DFT results

crystal & symmetry & observed & theory & G (polycrystalline average) [GPa] & polycrystalline elastic modulus E [GPa] & isotropic transverse contraction ratio & c11 [GPa] & c12 [GPa] & c13 [GPa] \\
\hline
Th3P4-type Hf3N4 & - & - & PBEsol & 147 & 370 & 0.255 & 460 & 148 & 148 \\
B2 YMg & - & shear modulus = 26.8 GPa (Voigt average from measured stiffnesses), C11 = 53.3 GPa, C12 = 36.4 GPa & RPBE & 21.2 & 54.0 & 0.275 & 51.7 & 34.2 & 34.2 \\
Cr2O3 & R-3c & shear modulus = 123.2 GPa (α-Al2O3 type (trigonal), single crystal, 293 K, Hill average, ultrasonic pulse), Young's modulus = 276 GPa (possibly elevated), Poisson's ratio = 0.266 (isotropic average of measured elastic constants), C11 = 374 GPa (eskolaite, 298 K), C12 = 148 GPa (eskolaite, 298 K), C13 = 175 GPa (single crystal) & PBE0 & 127 & 323 & 0.276 & 387 & 158 & 176 \\
Co3Al2Si3O12 & Ia-3d & - & revTPSS & 90.5 & 233 & 0.285 & 304 & 119 & 119 \\
face-centered cubic Al & - & shear modulus = 26.2 GPa (high purity, annealed), Young's modulus = 69 GPa (wire), Poisson's ratio = 0.35 (293 K), C11 = 106.75 GPa (single crystal, 298 K), C12 = 62 GPa (fcc, single crystal, 298 K) & r2SCAN+D4 & 46.2 & 120 & 0.294 & 150 & 70.1 & 70.1 \\
zinc-blende HgTe & - & shear modulus = 14.7 GPa, Young's modulus = 39.4 GPa (290 K, Hill average from single-crystal stiffnesses), Poisson's ratio = 0.35 (290 K, Hill average from single-crystal stiffnesses), C11 = 54.8 GPa (zincblende, 290 K), C12 = 38.1 GPa (zincblende, 290 K) & r2SCAN+D4 & 13.7 & 36.9 & 0.353 & 51.9 & 36.9 & 36.9 \\
perovskite KTaO3 & - & shear modulus = 124 GPa, Young's modulus = 316 GPa, Poisson's ratio = 0.27, C11 = 393.6 GPa, C12 = 103 GPa (cubic, single crystal, 298 K) & HSE06 & 137 & 338 & 0.234 & 466 & 85.1 & 85.1 \\
ZrSiS & P4/nmm & - & PBE & 87.8 & 214 & 0.218 & 256 & 72.1 & 77.2 \\
In & I4/mmm & shear modulus = 3.68 GPa (A6), Young's modulus = 11 GPa (face-centered tetragonal, 298 K), Poisson's ratio = 0.45 (tetragonal), C11 = 45 GPa, C12 = 40.1 GPa (body-centered tetragonal, single crystal, 298 K, adiabatic), C13 = 40.5 GPa (single crystal, 293 K) & optB88-vdW & 4.55 & 13.1 & 0.438 & 47.0 & 25.0 & 34.1 \\
rock-salt NaF & Fm-3m & shear modulus = 31.2 GPa (isotropic average of measured elastic constants), Young's modulus = 76 GPa, Poisson's ratio = 0.236 (isotropic average of measured elastic constants), C11 = 97 GPa (cubic, single crystal, 298 K), C12 = 23.8 GPa (cubic, single crystal) & AM05 & 29.9 & 72.9 & 0.220 & 88.8 & 20.7 & 20.7 \\